Simulation summary

Cd2Cu5S7 (R3m); PBEsol; volume 18.8 Å³ per atom
orthorhombic TiWMoCo (Imm2), +0.5% [010] uniaxial strain; PBEsol; volume 14.3 Å³ per atom
monoclinic SiS2 (C2); HSE06; volume 27.8 Å³ per atom; vs experiment: SiS2 (I-42d): volume 21.34 Å³/atom (diffraction)
tetragonal BaSr4Ca (P4/mmm); r²SCAN; volume 55.2 Å³ per atom
monoclinic ZnNi4O5 (C2/m); r2SCAN+U; volume 9.3 Å³ per atom
FrNpS2 (P63/mmc); r2SCAN+rVV10; volume 31.1 Å³ per atom
monoclinic Cu2AgSbTe4 (C2/m); HSE06; volume 25.6 Å³ per atom
orthorhombic HfNiSi2 (Pmn21); HSE06; volume 14.0 Å³ per atom
hexagonal HfTe2 (P63mc), 3 GPa; rVV10; volume 29.3 Å³ per atom
Fr2CuAgSO3 (Cm); r²SCAN; volume 28.0 Å³ per atom
trigonal Na6O2S (P-31m); MACE-MPA-0 (machine-learned potential); volume 20.6 Å³ per atom
hexagonal CaNi3RhC (P6/mmm); r²SCAN; volume 12.6 Å³ per atom
trigonal BaUTaO6 (P-31c); r2SCAN+U; volume 17.0 Å³ per atom
monoclinic Ti2CoSi2 (C2/m); r²SCAN; volume 13.8 Å³ per atom
sulvanite-type Cu3NbS4 (P-43m), treated as non-magnetic; HSE06; volume 21.6 Å³ per atom; vs experiment: Cu3NbS4 (P-43m): volume 20.80 Å³/atom (294 K, diffraction)
Ir0.476Rh1.524P (Fm-3m), random solid solution; r²SCAN; volume 14.0 Å³ per atom